According to DFT-PBEsol, Al2CuAg (Pmmm) has a lowest optical phonon at the zone centre (negative if imaginary) of 61.46 cm⁻¹, a mean linear thermal expansion coefficient at 300 K of 20.79 10⁻⁶/K, a mean Grüneisen parameter at 300 K of 2.556, a heat capacity at constant pressure at 300 K of 98.76 J/(mol K) and an entropy at 298.15 K of 138.32 J/(mol K).
According to PET-OMAD-S (machine-learned potential), CdAlSbS (R3m) has a lowest optical phonon at the zone centre (negative if imaginary) of 44.51 cm⁻¹, a mean linear thermal expansion coefficient at 300 K of 7.002 10⁻⁶/K, a thermal expansion coefficient across the c axis at 300 K of 9.254 10⁻⁶/K, a thermal expansion coefficient along the c axis at 300 K of 2.499 10⁻⁶/K, a mean Grüneisen parameter at 300 K of 0.773 and a heat capacity at constant pressure at 300 K of 92.08 J/(mol K).
At the DFT-r2SCAN level, NiP2 (Pnnm) shows a lowest optical phonon at the zone centre (negative if imaginary) of 174.4 cm⁻¹, a mean linear thermal expansion coefficient at 300 K of 7.286 10⁻⁶/K, a mean Grüneisen parameter at 300 K of 1.315, a heat capacity at constant pressure at 300 K of 63.00 J/(mol K) and an entropy at 298.15 K of 57.48 J/(mol K). When NiP2 (C2/c) is measured, the standard entropy is 73.3 J/(mol K) (298 K). When NiP2 (cubic pyrite type, Pa-3) is measured, the heat capacity is 66.96 J/(mol K) (ceramic, 303.64 K, calorimetry with 4He cooling).
According to DFT-PBEsol, LaCaAsTe (R3m) has a lowest optical phonon at the zone centre (negative if imaginary) of 94.14 cm⁻¹, a mean linear thermal expansion coefficient at 300 K of 12.16 10⁻⁶/K, a mean Grüneisen parameter at 300 K of 1.411, a heat capacity at constant pressure at 300 K of 98.00 J/(mol K) and an entropy at 298.15 K of 158.72 J/(mol K).
At the DFT-PBEsol level, L12 ZrRh3 (Pm-3m) shows a lowest optical phonon at the zone centre (negative if imaginary) of 157.3 cm⁻¹, a mean linear thermal expansion coefficient at 300 K of 8.156 10⁻⁶/K, a mean Grüneisen parameter at 300 K of 2.170, a heat capacity at constant pressure at 300 K of 98.44 J/(mol K) and an entropy at 298.15 K of 130.08 J/(mol K).
At the DFT-r2SCAN level, cubic TiS2 (Fd-3m) shows a lowest optical phonon at the zone centre (negative if imaginary) of 31.23 cm⁻¹, a mean linear thermal expansion coefficient at 300 K of 16.02 10⁻⁶/K, a mean Grüneisen parameter at 300 K of 1.389, a heat capacity at constant pressure at 300 K of 67.98 J/(mol K) and an entropy at 298.15 K of 77.91 J/(mol K). Measurements on TiS2 (C6 (CdI2 type), P-3m1) find a linear thermal expansion coefficient of 19.4 10⁻⁶/K (along c, 298 K, near-stoichiometric, slightly Ti-rich). Measurements on TiS2 (P-3m1) find a heat capacity of 67.9 J/(mol K) (298.15 K). Measurements on TiS2 (α, P-3m1) find a standard entropy of 18.73 cal/(mol K) (298 K).
At the DFT-PBEsol level, AlInSe3 (R3c) shows a lowest optical phonon at the zone centre (negative if imaginary) of 65.16 cm⁻¹, a mean linear thermal expansion coefficient at 300 K of 10.55 10⁻⁶/K, a mean Grüneisen parameter at 300 K of 1.284, a heat capacity at constant pressure at 300 K of 119.55 J/(mol K) and an entropy at 298.15 K of 179.05 J/(mol K).
At the PET-OMAD-S (machine-learned potential) level, AuTa (Pmmn) shows a lowest optical phonon at the zone centre (negative if imaginary) of 96.68 cm⁻¹, a mean linear thermal expansion coefficient at 300 K of 9.512 10⁻⁶/K, a mean Grüneisen parameter at 300 K of 2.438, a heat capacity at constant pressure at 300 K of 49.64 J/(mol K) and an entropy at 298.15 K of 84.94 J/(mol K).
According to DFT-r2SCAN, AlAgMg2S4 (I-42m) has a lowest optical phonon at the zone centre (negative if imaginary) of 63.41 cm⁻¹, a mean linear thermal expansion coefficient at 300 K of 5.250 10⁻⁶/K, a mean Grüneisen parameter at 300 K of 0.617, a heat capacity at constant pressure at 300 K of 175.12 J/(mol K) and an entropy at 298.15 K of 225.12 J/(mol K).
At the DFT-PBEsol level, GaAuZr (F-43m) shows a lowest optical phonon at the zone centre (negative if imaginary) of 166.1 cm⁻¹, a mean linear thermal expansion coefficient at 300 K of 8.056 10⁻⁶/K, a mean Grüneisen parameter at 300 K of 1.612, a heat capacity at constant pressure at 300 K of 72.12 J/(mol K), an entropy at 298.15 K of 106.26 J/(mol K) and a birefringence (extraordinary less ordinary index) of 0.000.
At the DFT-PBEsol level, BaSe3 (Cmcm) shows a lowest optical phonon at the zone centre (negative if imaginary) of 41.88 cm⁻¹, a mean linear thermal expansion coefficient at 300 K of 22.02 10⁻⁶/K, a mean Grüneisen parameter at 300 K of 1.077, a heat capacity at constant pressure at 300 K of 98.56 J/(mol K) and an entropy at 298.15 K of 182.88 J/(mol K).
According to PET-OMAD-S (machine-learned potential), Al4GaAs2Sb3 (I-4m2) has a lowest optical phonon at the zone centre (negative if imaginary) of 50.99 cm⁻¹, a mean linear thermal expansion coefficient at 300 K of 3.514 10⁻⁶/K, a mean Grüneisen parameter at 300 K of 0.403, a heat capacity at constant pressure at 300 K of 228.2 J/(mol K) and an entropy at 298.15 K of 335.6 J/(mol K).
At the PET-OMAD-S (machine-learned potential) level, Mn2WSi (Fm-3m) shows a lowest optical phonon at the zone centre (negative if imaginary) of 180.8 cm⁻¹, a mean linear thermal expansion coefficient at 300 K of 7.795 10⁻⁶/K, a mean Grüneisen parameter at 300 K of 2.060, a heat capacity at constant pressure at 300 K of 89.40 J/(mol K) and an entropy at 298.15 K of 96.84 J/(mol K).
According to PET-OMAD-S (machine-learned potential), MgNi2Al (Fm-3m) has a lowest optical phonon at the zone centre (negative if imaginary) of 159.0 cm⁻¹, a mean linear thermal expansion coefficient at 300 K of 13.89 10⁻⁶/K, a mean Grüneisen parameter at 300 K of 1.763, a heat capacity at constant pressure at 300 K of 91.60 J/(mol K) and an entropy at 298.15 K of 107.08 J/(mol K).
At the DFT-r2SCAN level, orthorhombic CaCl2 (Pnnm) shows a lowest optical phonon at the zone centre (negative if imaginary) of 47.41 cm⁻¹, a mean linear thermal expansion coefficient at 300 K of 19.10 10⁻⁶/K, a mean Grüneisen parameter at 300 K of 0.999, a heat capacity at constant pressure at 300 K of 71.91 J/(mol K) and an entropy at 298.15 K of 108.45 J/(mol K). Measurements on it find a linear thermal expansion coefficient of 22.3 10⁻⁶/K (300 to 463 K), a heat capacity of 72.59 J/(mol K) and a standard entropy of 104.6 J/(mol K).
According to DFT-PBEsol, marcasite FeS2 (Pnnm) (at 8 GPa) has a lowest optical phonon at the zone centre (negative if imaginary) of 216.2 cm⁻¹, a mean linear thermal expansion coefficient at 300 K of 5.634 10⁻⁶/K, a mean Grüneisen parameter at 300 K of 1.367, a heat capacity at constant pressure at 300 K of 59.10 J/(mol K) and an entropy at 298.15 K of 47.10 J/(mol K). Measurements on FeS2 (Pa-3) at ambient pressure find a Grüneisen parameter of 1.47 (298 K, from measured expansion, compressibility, heat capacity). Measurements on FeS2 (marcasite, Pnnm) at ambient pressure find a heat capacity of 62 J/(mol K) and a standard entropy of 53.9 J/(mol K) (298 K). Measurements on FeS2 (pyrite, Pa-3) at ambient pressure find a linear thermal expansion coefficient of 9.13 10⁻⁶/K (313 K).
At the DFT-PBEsol level, chalcopyrite InCuS2 (I-42d) shows a lowest optical phonon at the zone centre (negative if imaginary) of 72.31 cm⁻¹, a mean linear thermal expansion coefficient at 300 K of 6.744 10⁻⁶/K, a mean Grüneisen parameter at 300 K of 0.836, a heat capacity at constant pressure at 300 K of 91.88 J/(mol K) and an entropy at 298.15 K of 132.48 J/(mol K).
At the DFT-r2SCAN level, PtHfSi (Pnma) shows a lowest optical phonon at the zone centre (negative if imaginary) of 74.47 cm⁻¹, a mean linear thermal expansion coefficient at 300 K of 7.801 10⁻⁶/K, a mean Grüneisen parameter at 300 K of 2.065, a heat capacity at constant pressure at 300 K of 69.06 J/(mol K) and an entropy at 298.15 K of 94.65 J/(mol K).
According to DFT-PBEsol, AlPO4 (I-4) has a lowest optical phonon at the zone centre (negative if imaginary) of 112.5 cm⁻¹, a mean linear thermal expansion coefficient at 300 K of 14.84 10⁻⁶/K, a mean Grüneisen parameter at 300 K of 0.493, a heat capacity at constant pressure at 300 K of 92.88 J/(mol K) and an entropy at 298.15 K of 97.86 J/(mol K). Experimentally, AlPO4 (P3121) has a heat capacity of 93.18 J/(mol K) (298.15 K, evaluated compilation). Experimentally, AlPO4 (high cristobalite, cubic, F-43m) has a linear thermal expansion coefficient of 1.93 10⁻⁶/K (above transition at 202 C, high-temperature XRD). Experimentally, AlPO4 (phase not stated) has a standard entropy of 90.8 J/(mol K) (single crystal, 298 K). Experimentally, AlPO4 (α-quartz type, P3121) has a Grüneisen parameter of 0.608 (298 K, ultrasonic pulse).
At the DFT-r2SCAN level, HfSiO4 (I41/amd) shows a lowest optical phonon at the zone centre (negative if imaginary) of 147.1 cm⁻¹, a mean linear thermal expansion coefficient at 300 K of 2.879 10⁻⁶/K, a mean Grüneisen parameter at 300 K of 0.812, a heat capacity at constant pressure at 300 K of 99.42 J/(mol K) and an entropy at 298.15 K of 88.38 J/(mol K). Measurements on it find a linear thermal expansion coefficient of 2.77 10⁻⁶/K (polycrystal, 298 K, high-temperature XRD).
According to DFT-PBEsol, chalcopyrite CuGaSe2 (I-42d) (at 2 GPa) has a lowest optical phonon at the zone centre (negative if imaginary) of 60.57 cm⁻¹, a mean linear thermal expansion coefficient at 300 K of 6.057 10⁻⁶/K, a mean Grüneisen parameter at 300 K of 0.785, a heat capacity at constant pressure at 300 K of 94.36 J/(mol K) and an entropy at 298.15 K of 142.76 J/(mol K). Experiment gives CuGaSe2 (chalcopyrite, I-42d) at ambient pressure a linear thermal expansion coefficient of 5 10⁻⁶/K (along c).
According to DFT-PBEsol, ZrBaN2 (P4/nmm) has a lowest optical phonon at the zone centre (negative if imaginary) of 73.72 cm⁻¹, a mean linear thermal expansion coefficient at 300 K of 7.533 10⁻⁶/K, a mean Grüneisen parameter at 300 K of 1.269, a heat capacity at constant pressure at 300 K of 82.88 J/(mol K) and an entropy at 298.15 K of 103.20 J/(mol K).
According to DFT-PBEsol, Al3RuPtRh (P4mm) has a lowest optical phonon at the zone centre (negative if imaginary) of 93.14 cm⁻¹, a mean linear thermal expansion coefficient at 300 K of 8.952 10⁻⁶/K, a thermal expansion coefficient across the c axis at 300 K of 10.22 10⁻⁶/K, a thermal expansion coefficient along the c axis at 300 K of 6.406 10⁻⁶/K, a mean Grüneisen parameter at 300 K of 2.067 and a heat capacity at constant pressure at 300 K of 137.10 J/(mol K).
At the DFT-PBEsol level, Hf2MoCu (Fm-3m) shows a lowest optical phonon at the zone centre (negative if imaginary) of 145.6 cm⁻¹, a mean linear thermal expansion coefficient at 300 K of 8.002 10⁻⁶/K, a mean Grüneisen parameter at 300 K of 1.623, a heat capacity at constant pressure at 300 K of 99.04 J/(mol K) and an entropy at 298.15 K of 150.88 J/(mol K).